Simulation summary

At the PBEsol+DMFT level, CoNiAgIr [Pmm2] (-0.5% uniaxial strain along [010]) shows a γ of 60.92 mJ/(mol K²).

At the r2SCAN meta-GGA level, ReO2 [Pbcn] shows a 50 K vibrational entropy of 1.5 J/(mol K), a 100 K vibrational entropy of 8.4 J/(mol K), a 200 K vibrational entropy of 27.3 J/(mol K), a 298 K vibrational entropy of 45.6 J/(mol K), a 600 K vibrational entropy of 88.2 J/(mol K) and a 1000 K vibrational entropy of 124.2 J/(mol K). When ReO2 (Pbcn) is measured, the standard entropy is 47.8 J/(mol K) (orthorhombic, 298 K).

At the r2SCAN meta-GGA level, monoclinic O₂₉V₁₂ [C2/m, no. 12] shows a hull distance of 28 meV atom⁻¹, a cohesive energy (E_coh) of 5.85 eV/atom, a total density of states (TDOS) at EF of 0.12 per eV per atom, a γ_bare of 11.9 mJ/(mol K²) and a theoretical density of 3.59 g/cm3.

At the r2SCAN meta-GGA level, orthorhombic CuPtRuTi [Pmmm, no. 47] shows a hull distance of 94 meV atom⁻¹, a cohesive energy (E_coh) of 5.67 eV/atom, a total density of states (TDOS) at EF of 0.69 per eV per atom, a γ_bare of 6.52 mJ/(mol K²), a theoretical density of 12.26 g/cm3 and a SOC-corrected formation energy of -0.524 eV/atom.

At the r2SCAN meta-GGA level, monoclinic ClHoMoO₄ [C2/m, no. 12] shows a 50 K vibrational entropy of 17.5 J/(mol K), a 100 K vibrational entropy of 55.3 J/(mol K), a 200 K vibrational entropy of 123.2 J/(mol K), a 298 K vibrational entropy of 174.3 J/(mol K), a 600 K vibrational entropy of 280.0 J/(mol K) and a 1000 K vibrational entropy of 364.7 J/(mol K).

At the r2SCAN meta-GGA level, alpha-cristobalite beryllium fluoride (BeF2) [P4₁2₁2, no. 92] shows a 50 K vibrational entropy of 5.4 J/(mol K), a 100 K vibrational entropy of 15.3 J/(mol K), a 200 K vibrational entropy of 35.4 J/(mol K), a 298 K vibrational entropy of 52.8 J/(mol K), a 600 K vibrational entropy of 93.6 J/(mol K) and a 1000 K vibrational entropy of 128.7 J/(mol K). As measured, BeF2 (P3121) has a standard entropy of 53.4 J/(mol K) (298.15 K, evaluated compilation).

According to r2SCAN+U, orthorhombic F₄MnV [Cmmm, no. 65] has a Cv(50 K) of 22.8 J/(mol K), a Cv(100 K) of 61.8 J/(mol K), a Cv(200 K) of 109.8 J/(mol K), a Cv(298 K) of 128.4 J/(mol K), a Cv(600 K) of 144.0 J/(mol K) and a Cv(1000 K) of 147.6 J/(mol K).

According to r2SCAN meta-GGA, Na2HgO2 [I4/mmm] has a Cv(50 K) of 28.0 J/(mol K), a Cv(100 K) of 62.0 J/(mol K), a Cv(200 K) of 95.0 J/(mol K), a Cv(298 K) of 108.0 J/(mol K), a Cv(600 K) of 120.0 J/(mol K) and a Cv(1000 K) of 123.0 J/(mol K).

At the r2SCAN meta-GGA level, rhombohedral Au₁₅Ba₂In₂ [R3̄m, no. 166] shows a hull distance of 35 meV atom⁻¹, a cohesive energy (E_coh) of 3.50 eV/atom, a total density of states (TDOS) at EF of 0.40 per eV per atom, a γ_bare of 18.1 mJ/(mol K²), a theoretical density of 14.45 g/cm3 and a SOC-corrected formation energy of -0.331 eV/atom.

According to r2SCAN, harmonic, at constant volume, tetragonal InO₈P₂Y [I4̄m2, no. 119] has a lattice specific heat at 298 K in the harmonic approximation (r2SCAN) of 198 J/(mol K).

At the r2SCAN meta-GGA level, scheelite-type potassium perruthenate (KRuO4) shows a Cv(50 K) of 40.2 J/(mol K), a Cv(100 K) of 73.8 J/(mol K), a Cv(200 K) of 103.2 J/(mol K), a Cv(298 K) of 117.6 J/(mol K), a Cv(600 K) of 138.0 J/(mol K) and a Cv(1000 K) of 145.2 J/(mol K).

According to r2SCAN meta-GGA, HfZrAu4 [P4/mmm] has a hull distance of 0.0 meV atom⁻¹, a cohesive energy (E_coh) of 4.91 eV/atom, a total density of states (TDOS) at EF of 0.39 per eV per atom, a γ_bare of 5.46 mJ/(mol K²), a theoretical density of 15.77 g/cm3 and a SOC-corrected formation energy of -0.650 eV/atom.

According to r2SCAN meta-GGA, Ti4Ni2C [Fd-3m] has a hull distance of 0.0 meV atom⁻¹, a cohesive energy (E_coh) of 5.66 eV/atom, a total density of states (TDOS) at EF of 0.87 per eV per atom, a γ_bare of 14.35 mJ/(mol K²) and a theoretical density of 5.83 g/cm3.

According to r2SCAN+rVV10, monoclinic C₁₂H₁₆MgO₈ [P2₁/c, no. 14] has a Cv(50 K) of 67 J/(mol K), a Cv(100 K) of 155 J/(mol K), a Cv(200 K) of 270 J/(mol K), a Cv(298 K) of 359 J/(mol K), a Cv(600 K) of 574 J/(mol K) and a Cv(1000 K) of 718 J/(mol K).

At the r2SCAN meta-GGA level, tetragonal ordered Hf₀.₈Ti₀.₂C [I4/m, no. 87] shows a 50 K vibrational entropy of 1.8 J/(mol K), a 100 K vibrational entropy of 9.0 J/(mol K), a 200 K vibrational entropy of 24.2 J/(mol K), a 298 K vibrational entropy of 37.4 J/(mol K), a 600 K vibrational entropy of 67.0 J/(mol K) and a 1000 K vibrational entropy of 91.2 J/(mol K).

According to r2SCAN meta-GGA, LiPd4HgP [P4/mmm] has a hull distance of 19 meV atom⁻¹, a cohesive energy (E_coh) of 3.60 eV/atom, a total density of states (TDOS) at EF of 0.23 per eV per atom, a γ_bare of 3.78 mJ/(mol K²), a theoretical density of 10.16 g/cm3 and a SOC-corrected formation energy of -0.493 eV/atom.

According to r2SCAN meta-GGA, hexagonal Ag₂AuBa₃Sr₃ [P6̄2m, no. 189] has a hull distance of 60 meV atom⁻¹, a cohesive energy (E_coh) of 2.56 eV/atom, a total density of states (TDOS) at EF of 0.88 per eV per atom, a γ_bare of 18.63 mJ/(mol K²), a theoretical density of 5.12 g/cm3 and a SOC-corrected formation energy of -0.271 eV/atom.

According to PBEsol+DMFT, orthorhombic Cr₃Mn [Cmcm, no. 63] (at the lattice parameters of Cr₃Ru) has a γ of 18.648 mJ/(mol K²).

At the r2SCAN meta-GGA level, tetragonal silicon dioxide (SiO2) [I4̄2d, no. 122] shows a V(300 K) of 15.16 Å^3/atom, a density ρ at T = 300 K of 2.19 g/cm3, a static bulk modulus B0 of 23 GPa, an inverse compressibility at 0 K of 23 GPa, an inverse compressibility at 300 K of 23 GPa and a Cp(300 K) of 44.4 J/(mol K). When SiO2 (P3121) is measured, the volume is 12.58 Å³/atom (diffraction). When SiO2 (alpha, P3121) is measured, the heat capacity is 44.43 J/(mol K) (298 K). When SiO2 (amorphous, fused quartz glass) is measured, the density is 2.2 g/cm³ (293 K). When SiO2 (phase not stated) is measured, the bulk modulus is 38 GPa (silica).

According to r2SCAN meta-GGA, tetragonal silver indium telluride (AgInTe2) [P4̄m2, no. 115] has a frequency of the lowest Γ-point optical mode (negative values denote imaginary frequencies) of 30.65 1/cm, an average linear CTE at 300 K of 6.896 ppm/K, a Grüneisen coefficient at a temperature of 300 K of 0.737, a constant-pressure heat capacity (Cp) at 300 K of 97.88 J/(mol K) and a S at 298.15 K of 191.48 J/(mol K). Experimentally, AgInTe2 (I-42d) has a linear thermal expansion coefficient of 5.5 10⁻⁶/K.

At the r2SCAN meta-GGA level, tetragonal Cu₄Ga₃La₂Mg [P4̄m2, no. 115] shows a hull distance of 58 meV atom⁻¹, a cohesive energy (E_coh) of 3.76 eV/atom, a total density of states (TDOS) at EF of 0.66 per eV per atom, a γ_bare of 15.7 mJ/(mol K²) and a theoretical density of 6.73 g/cm3.

At the r2SCAN meta-GGA level, orthorhombic IrY₃ [Pnma, no. 62] shows a hull distance of 2 meV atom⁻¹, a cohesive energy (E_coh) of 5.47 eV/atom, a total density of states (TDOS) at EF of 0.98 per eV per atom, a γ_bare of 9.20 mJ/(mol K²), a theoretical density of 7.01 g/cm3 and a SOC-corrected formation energy of -0.593 eV/atom.

According to r2SCAN meta-GGA, trigonal AgAl₂Au₂Ca [P3̄m1, no. 164] has a hull distance of 30 meV atom⁻¹, a cohesive energy (E_coh) of 3.71 eV/atom, a total density of states (TDOS) at EF of 0.34 per eV per atom, a γ_bare of 4.80 mJ/(mol K²), a theoretical density of 8.36 g/cm3 and a SOC-corrected formation energy of -0.565 eV/atom.

At the PBEsol+DMFT level, tetragonal GaInNNi₆ [P4₂/mmc, no. 131] shows a γ of 13.968 mJ/(mol K²).

At the PBEsol+DMFT level, hexagonal C₂MoN₄Zr₅ [P6̄m2, no. 187] shows a γ of 10.44 mJ/(mol K²).

At the PET-MAD, harmonic, on a structure that the potential relaxed and DFT didn't level, monoclinic Bi₂Ir₃Ta₃ [Cm, no. 8] shows an upper edge divided by lower edge of the lowest-frequency gap in the phonon spectrum computed with a machine-learning force field (1 without a gap) of 1, a zero-point energy from a machine-learned potential of 19.6 meV atom⁻¹ and a vibrational entropy at 298 K from a machine-learning potential of 360.8 J/(mol K).

At the r2SCAN meta-GGA level, monoclinic N₄PuSr₂U [P2/m, no. 10] shows a cohesive energy (E_coh) of 5.35 eV/atom, a total density of states (TDOS) at EF of 0.21 per eV per atom, a γ_bare of 4.00 mJ/(mol K²), a theoretical density of 8.91 g/cm3 and a SOC-corrected formation energy of -1.444 eV/atom.

According to r2SCAN meta-GGA, orthorhombic Al₅Ti₃ [Pmmm, no. 47] has a hull distance of 14 meV atom⁻¹, a cohesive energy (E_coh) of 4.45 eV/atom, a total density of states (TDOS) at EF of 0.52 per eV per atom, a γ_bare of 9.84 mJ/(mol K²) and a theoretical density of 3.65 g/cm3.

According to r2SCAN meta-GGA, triclinic Cr₃Rh₃S₈ [P1̄, no. 2] has a hull distance of 58 meV atom⁻¹, a cohesive energy (E_coh) of 4.38 eV/atom, a total density of states (TDOS) at EF of 0.30 per eV per atom, a γ_bare of 9.9 mJ/(mol K²) and a theoretical density of 5.21 g/cm3.

According to r2SCAN meta-GGA, RbSiH3 [P21/m] (remark: doubtful) has an average linear CTE at 300 K of 56.92 ppm/K, a Grüneisen coefficient at a temperature of 300 K of 1.521, a constant-pressure heat capacity (Cp) at 300 K of 79.55 J/(mol K) and a S at 298.15 K of 110.50 J/(mol K).

According to DFT (PBEsol), trigonal Ba₂S₃Sr [P3̄m1, no. 164] has a S at 298.15 K of 226.56 J/(mol K), a mean electronic dielectric constant ε∞ of 4.987, a direction-averaged n(0) of 2.233 and a birefringence Δn (ne − no) of 0.004.

According to r2SCAN meta-GGA, niningerite (magnesium sulphide) (MgS) has a 50 K vibrational entropy of 1.6 J/(mol K), a 100 K vibrational entropy of 10.8 J/(mol K), a 200 K vibrational entropy of 33.0 J/(mol K), a 298 K vibrational entropy of 50.0 J/(mol K), a 600 K vibrational entropy of 83.0 J/(mol K) and a 1000 K vibrational entropy of 108.0 J/(mol K). When MgS (Fm-3m) is measured, the standard entropy is 50.33 J/(mol K) (298.15 K).